formula, symmetry, case, method, remark, result, experiment
Ba2AlTaO6, #225, +0.5% [001] uniaxial strain, r2SCAN, -, volume 12.7 Å³/atom, -
LiCaCuSiS4, #144, (0001) surface, r2SCAN, perhaps lowered by a distortion, surface energy 0.45 J/m2, -
LaPd2B2C, I4/mmm, -, r2SCAN, -, mean Bader basin volume (La) 19.5 Å³; mean Bader basin volume (Pd) 16.8 Å³; mean Bader basin volume (B) 6.1 Å³; mean Bader basin volume (C) 15.5 Å³, -
Ba2GdCu5S6, C2/m, -, r²SCAN shifted to the HSE06 gap, -, refractive index at long wavelengths 2.61; electronic permittivity 6.81; refractive index at 589 nm 2.86; birefringence at long wavelengths 0.101; birefringence at 589 nm 0.110; onset of direct absorption at 1 per μm 2.39 eV, -
Bi3AsS3, #11, -, r²SCAN + spin-orbit coupling, "The undoped crystal's own electrons and holes change the coefficient by 10 μV/K or more up to 10¹⁹ per cm³ at 300 K, up to 10²⁰ at 600 K and up to 10²⁰ at 900 K, and the second set's often at heavier doping and lower temperature too. Those values hang on the gap, and on giving electrons and holes the same relaxation time. r2SCAN usually makes a gap too narrow. HSE06 gives these bands a gap of 0.05 eV", "undoped Seebeck coefficient (third, 300 K) -22 μV/K; undoped Seebeck coefficient (third, 600 K) 26 μV/K; undoped Seebeck coefficient (third, 900 K) 32 μV/K", -
Mg4In7Ga, P-1, -, r2SCAN, -, reflectance (450 nm) 89 %; reflectance (550 nm) 88 %; reflectance (633 nm) 88 %; reflectance (650 nm) 88 %, -
Bi2ZnVO6, #99, -, r²SCAN+U, -, largest spin moment within a sphere 0.71 μB, -
NbHTe2, #160, -, r²SCAN+rVV10, -, mean electron effective mass 0.50 m_e, -
BaH2I, #69, -, r²SCAN+rVV10, -, energy above hull 31 meV/atom; cohesive energy 3.16 eV/atom; density 4.32 g/cm³; formation energy with spin-orbit coupling -1.066 eV/atom, -
BiGa2AlS6, #15, -, r2SCAN, -, volume 23.4 Å³/atom, -
BaCr2O5, #59, -, PBEsol, -, largest spin moment on one atom 1.467 μB, -
Ba3MgRuIrO9, P-3m1, -, r2SCAN, -, bulk over shear modulus 1.98; longitudinal sound speed 5.25 km/s; transverse sound speed 2.88 km/s; mean sound speed 3.21 km/s; Debye temperature 400 K; minimum lattice thermal conductivity 1.1 W/(m K), -
CuSbO3F, #2, calculated at 300 K, r2SCAN, -, lattice thermal conductivity 7.6 W/(m K); isotopically pure lattice thermal conductivity 7.7 W/(m K); lattice thermal conductivity in 100 nm grains 4.9 W/(m K); lattice thermal diffusivity 2.9 mm²/s; isochoric heat capacity 2.64 MJ/(m³ K); heat capacity weighted anharmonic linewidth percent of frequency 1.9, -
HfS3, #63, -, r²SCAN+rVV10 shifted to the HSE06 gap, -, calculated onset above band gap 0.60 eV; onset of direct absorption at 10 per μm 2.85 eV; direct absorption at 589 nm 0.24 per μm; efficiency of an ideal solar cell 0.5 μm thick by direct absorption 12.6 %, -
Fe74Zr12Si14 glass, -, -, r2SCAN, a learned potential made the glass; this method failed its lab check, vibrational thermal conductivity at 300 K 0.75 W/(m K), -
CH3GeNO, #62, -, rVV10, -, hole mass (harmonic mean over directions) 2.688 m_e, -
SrS2O6, #146, -, r²SCAN+rVV10 and r²SCAN, -, strongest Raman line 314 cm-1; strongest Raman line percent of area 35; strongest Raman line efficiency 90 ×10⁻⁹ per cm per sr; total Raman efficiency 250 ×10⁻⁹ per cm per sr; mean electronic permittivity 2.17, -
Gd2PdPt3Sn2, #156, -, r2SCAN, -, magnetisation 1.02 T; spin polarisation at Fermi level -5 %, -
Sr2LuAsO6, C2/m, -, HSEsol, -, calculated band gap 5.40 eV, -
cubic Sc2O3, -, Si_Sc, PBE0, -, metastable transition level above valence band (+1/0) 5.74 eV; metastable transition level above valence band (0/-1) 5.19 eV, -
TiAuCl6, #2, -, r²SCAN+D3(BJ), -, lowest optical phonon at the zone centre (negative if imaginary) 64.84 cm⁻¹, -
Ba2CaPd3O6, Fmmm, "Ca vacancy, in the growth that favours it most", r²SCAN with HSE06 band edges, further charges may be stable, formation energy with Fermi level at valence band top (charge -2) 3.39 eV, -
white P, #2, pressure: 1.5 GPa, r²SCAN+D3(BJ), -, lattice constant a 5.299 Å; lattice constant b 10.37 Å; lattice constant c 10.49 Å; density 2.220 g/cm³; mean distance to the nearest neighbour 2.184 Å; shortest distance from P to its first shell of neighbours 2.181 Å, "P (P-1): a = 5.479, b = 10.786, c = 10.962 Å (on the paper's own axes); P (β white, P-1) at ambient pressure: density = 1.88 g/cm³ (low-temperature phase, actual measurement temperature unclear)"
ZrSi6, #166, -, r2SCAN, -, net magnetic moment 0.00 μB/atom, -
Lu2CdO4, #227, -, r2SCAN, -, calculated least direct gap 2.53 eV, -
K2NaMoO4, #82, -, r²SCAN+U, -, mean spins with what they induce (Mo) 1 μB, -
Al2PSbO8, Cmmm, -, LDA, -, static dielectric constant 11.7, -
SrZnSb2, #129, -, r²SCAN+rVV10, -, reflectance (450 nm) 46 %; reflectance (550 nm) 30 %; reflectance (633 nm) 27 %; reflectance (650 nm) 28 %, -
Mg2NiRhSb2, #72, -, r2SCAN, -, mean interband ε2 from 800 to 2500 nm 22, -
TiRhSn, #8, -, r2SCAN, -, bulk over shear modulus 2.34; longitudinal sound speed 5.21 km/s; transverse sound speed 2.72 km/s; mean sound speed 3.04 km/s; Debye temperature 342 K; minimum lattice thermal conductivity 0.85 W/(m K), -
YGe3, #63, "+2% uniaxial deformation along [010], cell otherwise fixed", CHGNet 0.3.0 (machine-learned potential), without LO-TO splitting, highest zone-center phonon frequency 183 cm-1, -
LaPd2Au4, #139, -, r2SCAN, -, "electrons per atom (filled shells, La 5d) 2.2; band centre from the Fermi level (filled shells, La 5d) -3.63 eV; electrons per atom (filled shells, La 4f) 0.2; band centre from the Fermi level (filled shells, La 4f) -3.25 eV; electrons per atom (filled shells, Pd 4d) 9.4; band centre from the Fermi level (filled shells, Pd 4d) -2.45 eV", -